Formula & Space group & Method & Remark & Result & lab value \\
\hline
SrBiAuSe3 & P21/m & r2SCAN+rVV10 & - & 11 component of the elastic stiffness tensor in Voigt notation 84.3 GPa; 12 component of the elastic stiffness tensor in Voigt notation 46.8 GPa; 13 component of the elastic stiffness tensor in Voigt notation 26.5 GPa; 22 component of the elastic stiffness tensor in Voigt notation 97.8 GPa; 23 component of the elastic stiffness tensor in Voigt notation 23.9 GPa; 33 component of the elastic stiffness tensor in Voigt notation 73.7 GPa & - \\
AlCuIrMg$_{3}$Y$_{3}$ & No. 174 & r²SCAN & - & 11 component of the elastic stiffness tensor in Voigt notation 92.3 GPa; 12 component of the elastic stiffness tensor in Voigt notation 40.7 GPa; 13 component of the elastic stiffness tensor in Voigt notation 59.7 GPa; 33 component of the elastic stiffness tensor in Voigt notation 98.5 GPa; 44 component of the elastic stiffness tensor in Voigt notation 48.4 GPa & - \\
Ag$_{3}$Br$_{8}$CdK$_{3}$ & No. 166 & r2SCAN+rVV10 & - & energy above the convex hull 38 meV per atom; cohesive energy (E$_{coh}$) 2.84 eV atom⁻¹; ρ 4.42 g cm⁻³ & - \\
CuLaO$_{3}$ & No. 167 & r2SCAN+U & - & volume 11.5 Å³/atom & volume = 11.54 Å³/atom (diffraction) \\
C$_{7}$H$_{15}$NO$_{10}$Zn & No. 2 & r2SCAN+rVV10 & - & average partial charge on nitrogen by Bader partitioning -1.34 e; average partial charge on hydrogen by Bader partitioning 0.53 e; average partial charge on zinc by Bader partitioning 1.42 e; average partial charge on carbon by Bader partitioning 0.66 e; average partial charge on oxygen by Bader partitioning -1.27 e & - \\
CuLa$_{2}$Mg$_{4}$Rh & No. 38 & r²SCAN & - & volume 23.2 Å³/atom & - \\
GaIn$_{15}$Mg$_{4}$ & No. 123 & r²SCAN & - & CIELAB lightness L* 96; CIE 1976 a* coordinate 0.00; b* value 0.00; C*$_{ab}$ 0.00 & - \\
Au$_{2}$RhZn$_{2}$ & No. 65 & r²SCAN & - & volume 15.5 Å³/atom & - \\
GdCuW2O8 & P-1 & r²SCAN & - & V$_{zz}$ at the Gd nucleus -7.55 ×10²¹ V/m²; EFG asymmetry (Gd) 0.56; magnitude of the Gd quadrupole coupling constant 232 MHz; Gd NQR frequency ν$_{NQR}$ (highest line) 122 MHz; V$_{zz}$ at the Cu nucleus 7.20 ×10²¹ V/m²; EFG asymmetry (Cu) 0.90 & - \\
Au$_{4}$Sr$_{3}$Zn$_{2}$ & No. 12 & r²SCAN & - & electron occupation of the 5d subshell per gold atom 9.8; gold 5d band centre (filled states only, Fermi level at zero) -4.72 eV; electron occupation of the 3d subshell per zinc atom 10; zinc 3d band centre (filled states only, Fermi level at zero) -7.55 eV & - \\
Rh2SiSb & Pmn21 & r²SCAN & - & volume 16.2 Å³/atom & - \\
amorphous As15Ge10Se75 & - & r²SCAN & a learned potential made the glass & ε(0) 9.063 & - \\